crystal  space group  case  theory  remark  net spin moment [μB/atom]  experiment
Gd3YV4O16  C222  -  r2SCAN  -  0.29  -
V3WS6  P6322  -  r2SCAN  -  0.00  -
GdCd4O(BO3)3  Cm  -  PBEsol  in its own antiferromagnetic order  0.00  -
Ba3BiN  P63/mmc  -  r²SCAN+rVV10  -  0.00  -
UGeS  P4/nmm  -  PBEsol  -  0.61  -
intermetallic GdPt  Pnma  -  revPBE  -  3.58  saturation moment per atom 3.35 μB (polycrystal, 4.2 K, spontaneous magnetization)
KCrF6  R-3  spins 120° spiral  HSE06  -  0.00  -
K3Cd2PtO6 (potassium cadmium platinum oxide)  C2/m  -  r2SCAN  -  0.08  -
Ag2CdSnTe3S  Cm  -  r²SCAN+rVV10  -  0.00  -
ZrCrGe  P-62m  (10-10) surface, 17.5 Å film  WC  -  0.62  -
CeIrIn  P-62m  -  r2SCAN  -  0.00  -
LiAcPuO5  C2/c  -  r²SCAN+U  -  0.00  -
MnZnGa4O8  F-43m  +2% biaxial strain in the (111) plane, other dimensions held  HSE06  -  0.36  -
AgCu16Mg8Ge7Te32  I-42m  -  r²SCAN+rVV10  -  0.00  -
intermetallic CrMn2Co  P4/mmm  (1 1 0) surface, 6.0 Å thick  PBEsol  doubtful  1.16  -
intermetallic Ni3Rh13  Amm2  -  r2SCAN  -  0.00  -
NiBr3 (nickel bromide)  R-3  -  r²SCAN+U+rVV10  -  0.25  -
Ba6Sn2NBr  P21/c  -  HSEsol  -  0.00  -
Mg6ZnFe17O31N  P1  -  r2SCAN  -  0.09  -
Cs2AcNp2O7 (cesium actinium neptunium oxide)  P2_1  -  r²SCAN+U  -  0.00  -
CaCo2N2 (calcium cobalt nitride)  P-3m1  -  r2SCAN  -  0.00  -
K5Ti2S6 (potassium titanium sulfide)  C2/c  -  r²SCAN+rVV10  -  0.08  -
Sr2CuO2(CO3)  I-42m  -  r²SCAN+U  -  0.00  -
Cu2GeTeSe2  Cc  -  r²SCAN+rVV10  -  0.00  -